Calculated properties

crystal  space group  case  theory  remark  result  expt.
Ge₄Mo₃Si₄Ta  Pm  Ga(Si) defect (next to 3 Ge, 3 Mo, 2 Si and 2 Ta), substituted fraction x = 1/8  HISS  -  DOS near E_F (about ±0.4 eV) 0.187 states/eV per atom  -
AgAuZn₂Zr₂  Amm2  -  HISS  -  DOS near E_F (about ±0.4 eV) 0.486 states/eV per atom; mixing enthalpy with respect to P-6m2 ZrAgZn and P-6m2 ZrAuZn -1.161 meV atom⁻¹  -
Fe2Ir3  C2/m  spins up-up-down  GGA-PBEsol  -  DOS near E_F (about ±0.4 eV) 1.141 states/eV per atom; spin polarization P close to the Fermi level -5.49 %; maximum local spin moment 2.389 μ_B; ΔE vs. the FM-start solution -21.56 meV per Fe atom  -
D019 Fe₃Sn  P6₃/mmc  Cd(Fe) defect, substituted fraction x = 1/18  GGA-PBEsol  -  DOS near E_F (about ±0.4 eV) 0.792 states/eV per atom; spin polarization P close to the Fermi level -27.62 %; net spin magnetisation per cell 38.05 μ_B; maximum local spin moment 2.359 μ_B  -
MnB2  P6/mmm  -  HISS  -  DOS near E_F (about ±0.4 eV) 0.050 states/eV per atom; maximum local spin moment 3.463 μ_B  ordered moment 2.6 μB (powder, for Mn, neutron diffraction)
S₈TaV₂W  Pmm2  -  rVV10  -  DOS near E_F (about ±0.4 eV) 0.469 states/eV per atom; spin polarization P close to the Fermi level -9.65 %; shear modulus (VRH average) 28.06 GPa; Hill-averaged Young's modulus 71.56 GPa; maximum local spin moment 1.048 μ_B; Voigt-Reuss-Hill Poisson ratio ν_VRH 0.275  -
Ca₄Pt₃  R-3m  neutral V(Pt) defect (site 2 of 2), periodic cell with 28 atoms  N12  -  DOS near E_F (about ±0.4 eV) 0.409 states/eV per atom  -
CoFeMn₂  I-4m2  neutral V(Mn) defect (site 2 of 2), periodic cell with 32 atoms  GGA-PBEsol  doubtful  DOS near E_F (about ±0.4 eV) 1.192 states/eV per atom; spin polarization P close to the Fermi level 7.29 %; net spin magnetisation per cell 7.769 μ_B; maximum local spin moment 1.813 μ_B  -
N₄RuTiZr₂  P2₁/m  neutral V(N) defect (next to 3 Ti and 3 Zr), periodic cell with 32 atoms  r2SCAN+rVV10  -  DOS near E_F (about ±0.4 eV) 0.301 states/eV per atom  -
VCrIr10  Imm2  -  SG4  -  DOS near E_F (about ±0.4 eV) 0.859 states/eV per atom  -
FePtF6  P-31c  spins alternating (0001) planes  r²SCAN  -  DOS near E_F (about ±0.4 eV) 0.515 states/eV per atom; spin polarization P close to the Fermi level 17.96 %; maximum local spin moment 4.078 μ_B  -
AsSc₄Se₃  I4/mmm  -  GGA-PBEsol  -  DOS near E_F (about ±0.4 eV) 0.498 states/eV per atom  -
Ag₄AuCoSn₆  P-3m1  -  r²SCAN  -  DOS near E_F (about ±0.4 eV) 0.438 states/eV per atom  -
Mo₃N₄Ti  P3m1  C(N) defect (site 1 of 8), 4.17% C doping  HSE  -  DOS near E_F (about ±0.4 eV) 0.318 states/eV per atom  -
CuGa₈Mg₂  Cmmm  Al(Ga) defect (site 2 of 3), substituted fraction x = 1/24  HSE  -  DOS near E_F (about ±0.4 eV) 0.310 states/eV per atom  -
Rh2Ni5Al7  P2/m  neutral Al vacancy (site 4 of 4), 28-atom cell  SOGGA  -  DOS near E_F (about ±0.4 eV) 0.458 states/eV per atom  -
IrRhW₂  I4/mmm  neutral V(Ir) defect, periodic cell with 32 atoms  r²SCAN  -  DOS near E_F (about ±0.4 eV) 0.552 states/eV per atom  -
diindium selenide  Pnnm  P = 2 GPa  r²SCAN  -  DOS near E_F (about ±0.4 eV) 0.283 states/eV per atom  -
AsAu₂Ca₂Sb  P3m1  -  vdW-DF-cx  -  DOS near E_F (about ±0.4 eV) 0.099 states/eV per atom  -
Co2AuCu3Sn6  P312  Ni substituting for Co (next to 2 Cu and 6 Sn), 1 in 6  r²SCAN  -  DOS near E_F (about ±0.4 eV) 0.448 states/eV per atom  -
Cr₂NbSe₆  -  neutral V(Se) defect (next to 2 Cr and 1 Nb) in a sheet, periodic cell with 27 atoms  WC  -  DOS near E_F (about ±0.4 eV) 0.498 states/eV per atom; spin polarization P close to the Fermi level 21.34 %; maximum local spin moment 2.477 μ_B  -
CoFeGeSiY  Pmn2₁  (2+2) SL  GGA-PBEsol  -  DOS near E_F (about ±0.4 eV) 0.664 states/eV per atom  -
AlGaIn₂PSb₃  Pm  -  r2SCAN+D3(BJ)  -  DOS near E_F (about ±0.4 eV) 0.084 states/eV per atom; mixing enthalpy with respect to Amm2 In₃GaPSb₃ and Amm2 Al₃GaPSb₃ 16.99 meV atom⁻¹  -
S₅Te₃Ti₄  P3m1  uniaxial ε_[11-20] = +2.4%, ε_⊥ = 0  LDA  -  DOS near E_F (about ±0.4 eV) 0.564 states/eV per atom; E_strained − E_unstrained 4.209 meV atom⁻¹; uniaxial tensile stress (negative in compression) 2.602 GPa  -
Fe9Al2In  P-3m1  -  r²SCAN  -  DOS near E_F (about ±0.4 eV) 0.515 states/eV per atom; spin polarization P close to the Fermi level -42.74 %; maximum local spin moment 2.647 μ_B  -
La₂Rh₄Sb₃Y  P-4m2  -  HSE  -  DOS near E_F (about ±0.4 eV) 0.553 states/eV per atom  -
Al₃Ir  P6₃/mmc  Pt(Ir) defect, 25% Pt doping  rMS-RPBEl  -  DOS near E_F (about ±0.4 eV) 0.193 states/eV per atom  -
CuAl2-type dichromium boride  -  Ti(Cr) defect, substituted fraction x = 1/16  GGA-PBEsol  -  DOS near E_F (about ±0.4 eV) 0.804 states/eV per atom  -
CrRu₂Sn  R-3m  -  WC  -  DOS near E_F (about ±0.4 eV) 0.469 states/eV per atom; maximum local spin moment 2.310 μ_B  -
PdAl2  Fm-3m  Ca substituting for Pd, 7.69% Ca  GGA-PBEsol  -  DOS near E_F (about ±0.4 eV) 0.351 states/eV per atom  -
GeRu₃Zn₂  P2/m  -  LDA (VWN)  -  DOS near E_F (about ±0.4 eV) 1.020 states/eV per atom  -
lutetium dodecaboride  Fm-3m  -  HISS  -  DOS near E_F (about ±0.4 eV) 0.061 states/eV per atom  -